Crystal; Space group; Theory; Result; measured
Rb7Au5O2; Immm; r2SCAN meta-GGA; "electric field gradient (EFG) Vzz at oxygen nuclei 10.6 ×10²¹ V/m²; (Vxx − Vyy)/Vzz at the O site 0.04; size of the O NMR quadrupolar coupling CQ 6.55 MHz; highest-frequency O NQR line 1.97 MHz"; -
Nb2FeAl3; P6_3/mmc; r2SCAN meta-GGA; "electric field gradient (EFG) Vzz at niobium nuclei 0.93 ×10²¹ V/m²; (Vxx − Vyy)/Vzz at the Nb site 0.00; size of the Nb NMR quadrupolar coupling CQ 7.17 MHz; highest-frequency Nb NQR line 1.20 MHz; electric field gradient (EFG) Vzz at iron nuclei 1.44 ×10²¹ V/m²; (Vxx − Vyy)/Vzz at the Fe site 0.00"; -
C7H11ClN2O2S; P-1; r²SCAN+rVV10; "electric field gradient (EFG) Vzz at sulfur nuclei 20.3 ×10²¹ V/m²; (Vxx − Vyy)/Vzz at the S site 0.99; size of the S NMR quadrupolar coupling CQ 34.1 MHz; highest-frequency S NQR line 19.6 MHz; electric field gradient (EFG) Vzz at chlorine nuclei 3.76 ×10²¹ V/m²; (Vxx − Vyy)/Vzz at the Cl site 0.11"; -
V2O5; Pbam; r2SCAN meta-GGA; "electric field gradient (EFG) Vzz at vanadium nuclei 5.67 ×10²¹ V/m²; (Vxx − Vyy)/Vzz at the V site 0.50; size of the V NMR quadrupolar coupling CQ 7.13 MHz; highest-frequency V NQR line 1.49 MHz"; V2O5 (Pmmn): field gradient asymmetry = 0.04 (for V, by nuclear magnetic resonance, on a single crystal), quadrupole coupling = 0.805 MHz (for V, for ⁵¹V, by nuclear magnetic resonance, on a single crystal)
Ba2TaNbO6; Fm-3m; r2SCAN meta-GGA; "electric field gradient (EFG) Vzz at barium nuclei 0.07 ×10²¹ V/m²; (Vxx − Vyy)/Vzz at the Ba site 0.00; size of the Ba NMR quadrupolar coupling CQ 0.422 MHz; highest-frequency Ba NQR line 0.211 MHz; electric field gradient (EFG) Vzz at niobium nuclei -0.17 ×10²¹ V/m²; (Vxx − Vyy)/Vzz at the Nb site 0.00"; -
CdP2O6; Pbca; r2SCAN meta-GGA; "electric field gradient (EFG) Vzz at cadmium nuclei -8.27 ×10²¹ V/m²; (Vxx − Vyy)/Vzz at the Cd site 0.56"; -
TaCoRuIr; Pmmm; r2SCAN meta-GGA; "electric field gradient (EFG) Vzz at tantalum nuclei -3.30 ×10²¹ V/m²; size of the Ta NMR quadrupolar coupling CQ 253 MHz; highest-frequency Ta NQR line 51.8 MHz; electric field gradient (EFG) Vzz at cobalt nuclei -2.31 ×10²¹ V/m²"; -
Y2Mg2In; R-3m; r2SCAN meta-GGA; "electric field gradient (EFG) Vzz at indium nuclei 18.2 ×10²¹ V/m²; (Vxx − Vyy)/Vzz at the In site 0.00; size of the In NMR quadrupolar coupling CQ 340 MHz; highest-frequency In NQR line 56.6 MHz"; -
MnAuGa; P-6m2; r2SCAN meta-GGA; "electric field gradient (EFG) Vzz at manganese nuclei -1.00 ×10²¹ V/m²; (Vxx − Vyy)/Vzz at the Mn site 0.00; size of the Mn NMR quadrupolar coupling CQ 7.99 MHz; highest-frequency Mn NQR line 2.40 MHz; electric field gradient (EFG) Vzz at gallium nuclei 9.37 ×10²¹ V/m²; (Vxx − Vyy)/Vzz at the Ga site 0.00"; -
La2PdSn8; P4/mmm; r2SCAN meta-GGA; "electric field gradient (EFG) Vzz at lanthanum nuclei 1.33 ×10²¹ V/m²; (Vxx − Vyy)/Vzz at the La site 0.00; size of the La NMR quadrupolar coupling CQ 6.62 MHz; highest-frequency La NQR line 1.42 MHz"; -
Ti6CTe; R-3m; r2SCAN meta-GGA; "electric field gradient (EFG) Vzz at tellurium nuclei 7.79 ×10²¹ V/m²; (Vxx − Vyy)/Vzz at the Te site 0.00"; -
CaMg2Ti2O7; Cmc2_1; r2SCAN meta-GGA; "electric field gradient (EFG) Vzz at calcium nuclei -2.43 ×10²¹ V/m²; (Vxx − Vyy)/Vzz at the Ca site 0.95; size of the Ca NMR quadrupolar coupling CQ 2.40 MHz; highest-frequency Ca NQR line 0.465 MHz; electric field gradient (EFG) Vzz at magnesium nuclei -1.39 ×10²¹ V/m²; (Vxx − Vyy)/Vzz at the Mg site 0.69"; -
CoMnIO6; P-31c; r²SCAN+U; "electric field gradient (EFG) Vzz at oxygen nuclei -13.0 ×10²¹ V/m²; (Vxx − Vyy)/Vzz at the O site 0.96; size of the O NMR quadrupolar coupling CQ 8.02 MHz; highest-frequency O NQR line 2.13 MHz"; -
SrSc2Te4; Cmcm; r²SCAN+rVV10; "electric field gradient (EFG) Vzz at strontium nuclei 4.52 ×10²¹ V/m²; (Vxx − Vyy)/Vzz at the Sr site 0.34; size of the Sr NMR quadrupolar coupling CQ 33.4 MHz; highest-frequency Sr NQR line 5.51 MHz; electric field gradient (EFG) Vzz at scandium nuclei -2.19 ×10²¹ V/m²; (Vxx − Vyy)/Vzz at the Sc site 0.21"; -
AgZnGa2; Pmna; r2SCAN meta-GGA; "electric field gradient (EFG) Vzz at gallium nuclei 6.44 ×10²¹ V/m²; (Vxx − Vyy)/Vzz at the Ga site 0.35; size of the Ga NMR quadrupolar coupling CQ 26.6 MHz; highest-frequency Ga NQR line 13.6 MHz"; -
La2C2Bi; C2/c; r2SCAN meta-GGA; "electric field gradient (EFG) Vzz at bismuth nuclei 4.25 ×10²¹ V/m²; (Vxx − Vyy)/Vzz at the Bi site 0.28; size of the Bi NMR quadrupolar coupling CQ 43.4 MHz; highest-frequency Bi NQR line 7.18 MHz"; -